Computed values

## Ca3AgIn3Si2 in P-62m
r²SCAN results
average volume per atom: 23.3 Å3/atom

## Ag12Sb4S13 in I-43m
r²SCAN results
average volume per atom: 24.1 Å3/atom

## Cs2Mg3Te4 in Ibam
r2SCAN+rVV10 results
average volume per atom: 37.4 Å3/atom

## WGe2 in P6222
PET-OMAD-S (machine-learned potential) results
average volume per atom: 14.9 Å3/atom

## Ba4Ni in Fdd2, +1% biaxial strain in the (001) plane
GGA-PBEsol results
average volume per atom: 48.5 Å3/atom

## TiTaV2O6 in R3
GGA-PBEsol results
remark: doubtful
average volume per atom: 10.3 Å3/atom

## Zr3S2 in P63/mmc
r²SCAN results
average volume per atom: 19.4 Å3/atom

## Si3C2Sn in P3m1, at 4 GPa
HSE results
average volume per atom: 14.7 Å3/atom

## CuZn2Ge in Pmm2
PET-OMAD-S (machine-learned potential) results
remark: doubtful: it relaxed to a cell whose proportions differ from the given one's by over 8%
average volume per atom: 14.5 Å3/atom

## ReOs3Si4 in R3
r²SCAN results
average volume per atom: 13.4 Å3/atom

## CaIn2O2 in P21/c
r²SCAN results
average volume per atom: 17.6 Å3/atom

## VNbO4 in Cmm2, spins parallel
r²SCAN results
remark: doubtful: the cell isn't fully relaxed
average volume per atom: 11.1 Å3/atom

## MgCoGe in P4/nmm, +0.75% biaxial strain in the (001) plane
HISS results
average volume per atom: 15.2 Å3/atom

## LiAg2VS3Se in Cm
LDA results
average volume per atom: 24.1 Å3/atom

## CsCl-type ScCd
r²SCAN results
average volume per atom: 21.8 Å3/atom

## V4P2N in Pbam
r²SCAN results
average volume per atom: 11.8 Å3/atom

## BaScCuTe3 in P21/m
HSE results
average volume per atom: 30.7 Å3/atom

## Nb4W in I4/m
r²SCAN results
average volume per atom: 17.5 Å3/atom

## SrHo2O4 in Pnma
r²SCAN results
average volume per atom: 14.4 Å3/atom

## ordered In2STe0.5Se1.5 in P1
r²SCAN results
average volume per atom: 30.4 Å3/atom

## TaWGeSi3 in P4mm, +0.8% biaxial strain in the (100) plane
HSE results
average volume per atom: 14.4 Å3/atom

## TaAu3 in Pm-3m
WC results
average volume per atom: 17.6 Å3/atom

## GeO2 in Pa-3
revM06 results
average volume per atom: 8.6 Å3/atom
expt.: GeO2 (P42/mnm): volume 9.26 Å³/atom (diffraction)

## KTlNiF6 in P-31c
r2SCAN+U results
average volume per atom: 16.8 Å3/atom

## Cs2Cu3F8 in C2/m
r²SCAN results
average volume per atom: 17.7 Å3/atom

## K2NiBr6 in Fm-3m
r2SCAN+U+rVV10 results
average volume per atom: 27.8 Å3/atom

## KTA (KTiO(AsO4))
PBE+D3 results
average volume per atom: 14.7 Å3/atom
expt.: volume 14.43 Å³/atom (293 K, diffraction)

## CuSn2Zn3O6 in P4mm
r2SCAN+rVV10 results
average volume per atom: 14.5 Å3/atom

## V2Mo3 in R-3m
r²SCAN results
average volume per atom: 14.6 Å3/atom

## Fr2Li3Br5 in C2/m
r2SCAN+rVV10 results
average volume per atom: 31.4 Å3/atom

## palladinite (PdO), +1% uniaxial strain along [001]
LDA results
average volume per atom: 12.0 Å3/atom
expt.: unstrained PdO (P42/mmc): volume 12.23 Å³/atom (diffraction)

## Ba2LaPt3Sn3 in R32
LAK results
average volume per atom: 29.4 Å3/atom